formula  symmetry  system  measured  method  result
Zr2Mg3Sc2  Cmmm, No. 65  -  -  r²SCAN  energy above the convex hull 94 meV/atom; cohesive energy per atom 3.47 eV/atom; Fermi-level density of states 0.72 per eV per atom; unrenormalized Sommerfeld coefficient γ_0 11.83 mJ/(mol K²); mass per unit volume 3.48 g cm⁻³
Pd3Nb4Se12  C2/m, No. 12  -  -  r2SCAN+rVV10  energy above the convex hull 38 meV/atom; cohesive energy per atom 4.60 eV/atom; Fermi-level density of states 0.33 per eV per atom; unrenormalized Sommerfeld coefficient γ_0 14.8 mJ/(mol K²); mass per unit volume 6.48 g cm⁻³
rock-salt NaBr  Fm-3m  -  linear thermal expansion coefficient = 43 10⁻⁶/K (NaCl type), Grüneisen parameter = 1.697 (rock salt, 298 K), heat capacity = 51.38 J/(mol K) (298 K), standard entropy = 20.1 cal/(mol K) (298 K, heat capacity integration)  PET-OMAD-S (machine-learned potential)  average linear CTE at 300 K 40.68 ×10⁻⁶ K⁻¹; Grüneisen γ(300 K) 1.658; heat capacity at constant pressure (300 K) 51.56 J/(mol K); S_298.15 86.88 J/(mol K)
La2CoPdGe2N2  P-4m2  -  -  PBEsol+DMFT  Sommerfeld coefficient 9.184 mJ/(mol K²)
CoZrGe  P4/nmm, No. 129  -  -  r²SCAN  energy above the convex hull 24 meV/atom; cohesive energy per atom 5.42 eV/atom; Fermi-level density of states 0.43 per eV per atom; unrenormalized Sommerfeld coefficient γ_0 3.03 mJ/(mol K²); mass per unit volume 7.73 g cm⁻³
Zn2CuNi  P4/mmm, No. 123  -  -  r²SCAN  energy above the convex hull 10 meV/atom; cohesive energy per atom 3.04 eV/atom; Fermi-level density of states 0.42 per eV per atom; unrenormalized Sommerfeld coefficient γ_0 3.96 mJ/(mol K²); mass per unit volume 8.76 g cm⁻³
KMnIrP2  I-4m2  -  -  r²SCAN  energy above the convex hull 50 meV/atom; cohesive energy per atom 4.26 eV/atom; Fermi-level density of states 0.27 per eV per atom; unrenormalized Sommerfeld coefficient γ_0 3.15 mJ/(mol K²); mass per unit volume 5.83 g cm⁻³; ΔH_f (incl. SOC) -0.664 eV/atom
Mn2WHf  Fm-3m, No. 225  -  -  r²SCAN  energy above the convex hull 201 meV/atom; cohesive energy per atom 5.14 eV/atom; Fermi-level density of states 0.27 per eV per atom; unrenormalized Sommerfeld coefficient γ_0 2.56 mJ/(mol K²); mass per unit volume 13.84 g cm⁻³; ΔH_f (incl. SOC) 0.052 eV/atom
CaS3O10  P2_1/c, No. 14  -  -  r²SCAN  molar heat capacity at constant volume at 50 K 50 J/(mol K); molar heat capacity at constant volume at 100 K 105 J/(mol K); molar heat capacity at constant volume at 200 K 176 J/(mol K); molar heat capacity at constant volume at 298 K 223 J/(mol K); molar heat capacity at constant volume at 600 K 294 J/(mol K); molar heat capacity at constant volume at 1000 K 325 J/(mol K)
PbSn2SiO8  C2/m, No. 12  -  -  r²SCAN  lowest optical phonon frequency at Γ (imaginary shown as negative) 94.77 cm^-1; average linear CTE at 300 K 5.284 ×10⁻⁶ K⁻¹; Grüneisen γ(300 K) 1.156; heat capacity at constant pressure (300 K) 217.3 J/(mol K); S_298.15 202.1 J/(mol K)
Y6Al2Bi  Immm  -  -  r²SCAN  energy above the convex hull 61 meV/atom; cohesive energy per atom 4.23 eV/atom; Fermi-level density of states 0.67 per eV per atom; unrenormalized Sommerfeld coefficient γ_0 14.22 mJ/(mol K²); mass per unit volume 5.11 g cm⁻³; ΔH_f (incl. SOC) -0.420 eV/atom
NbScO4  C2/m, No. 12  -  -  r²SCAN  S_vib at 50 K 4.8 J/(mol K); S_vib at 100 K 22.2 J/(mol K); S_vib at 200 K 67.2 J/(mol K); S_vib at 298 K 107.4 J/(mol K); S_vib at 600 K 196.2 J/(mol K); S_vib at 1000 K 268.8 J/(mol K)
Mn2AcBa3O8  Amm2, No. 38  -  -  r2SCAN+U  energy above the convex hull 0.0 meV/atom; Fermi-level density of states 0.04 per eV per atom; unrenormalized Sommerfeld coefficient γ_0 1.3 mJ/(mol K²); mass per unit volume 7.01 g cm⁻³; ΔH_f (incl. SOC) -2.832 eV/atom
Pt4AgPdGe2  Cm  -  -  PBEsol+DMFT  Sommerfeld coefficient 6.960 mJ/(mol K²)
Ge13Si16P3  P1, No. 1  -  -  r²SCAN  energy above the convex hull 96 meV/atom; cohesive energy per atom 4.16 eV/atom; Fermi-level density of states 0.22 per eV per atom; unrenormalized Sommerfeld coefficient γ_0 16.6 mJ/(mol K²); mass per unit volume 3.70 g cm⁻³
Al3Ag3Co2  P4/mmm, No. 123  -  -  PBEsol+DMFT  Sommerfeld coefficient 19.472 mJ/(mol K²)
CoLaGe3  I4mm, No. 107  biaxial ε_∥ = +2%, (001) plane  unstrained CoLaGe3 (I4mm): Sommerfeld coefficient = 4.4 mJ/(mol K²)  PBEsol+DMFT  Sommerfeld coefficient 5.430 mJ/(mol K²)
I-WCu2S4  -  -  -  r2SCAN+rVV10  molar heat capacity at constant volume at 50 K 43.4 J/(mol K); molar heat capacity at constant volume at 100 K 88.9 J/(mol K); molar heat capacity at constant volume at 200 K 137.2 J/(mol K); molar heat capacity at constant volume at 298 K 154.7 J/(mol K); molar heat capacity at constant volume at 600 K 169.4 J/(mol K); molar heat capacity at constant volume at 1000 K 172.9 J/(mol K)
W2N  P6_3/mmc, No. 194  -  -  r²SCAN  molar heat capacity at constant volume at 50 K 12.6 J/(mol K); molar heat capacity at constant volume at 100 K 33.0 J/(mol K); molar heat capacity at constant volume at 200 K 52.8 J/(mol K); molar heat capacity at constant volume at 298 K 62.1 J/(mol K); molar heat capacity at constant volume at 600 K 71.1 J/(mol K); molar heat capacity at constant volume at 1000 K 73.5 J/(mol K)
Rh2ZrSi2  P2_1/m, No. 11  -  -  r²SCAN  energy above the convex hull 52 meV/atom; cohesive energy per atom 6.18 eV/atom; Fermi-level density of states 0.33 per eV per atom; unrenormalized Sommerfeld coefficient γ_0 3.90 mJ/(mol K²); mass per unit volume 7.63 g cm⁻³
TlSm  Pm-3m, No. 221  -  -  r²SCAN  molar heat capacity at constant volume at 50 K 34.4 J/(mol K); molar heat capacity at constant volume at 100 K 44.8 J/(mol K); molar heat capacity at constant volume at 200 K 48.6 J/(mol K); molar heat capacity at constant volume at 298 K 49.2 J/(mol K); molar heat capacity at constant volume at 600 K 49.8 J/(mol K); molar heat capacity at constant volume at 1000 K 49.8 J/(mol K)
Tl4Pd8Pt3Ni  I4/mmm, No. 139  -  -  PBEsol+DMFT  Sommerfeld coefficient 32.85 mJ/(mol K²)
La4GaSbO  Cmcm  -  -  r2SCAN+rVV10  energy above the convex hull 65 meV/atom; cohesive energy per atom 5.16 eV/atom; Fermi-level density of states 0.66 per eV per atom; unrenormalized Sommerfeld coefficient γ_0 10.99 mJ/(mol K²); mass per unit volume 6.40 g cm⁻³; ΔH_f (incl. SOC) -1.506 eV/atom
HfMg5Sc4  P4/mmm, No. 123  -  -  r²SCAN  energy above the convex hull 47 meV/atom; cohesive energy per atom 3.09 eV/atom; Fermi-level density of states 0.91 per eV per atom; unrenormalized Sommerfeld coefficient γ_0 21.5 mJ/(mol K²); mass per unit volume 3.50 g cm⁻³; ΔH_f (incl. SOC) 0.013 eV/atom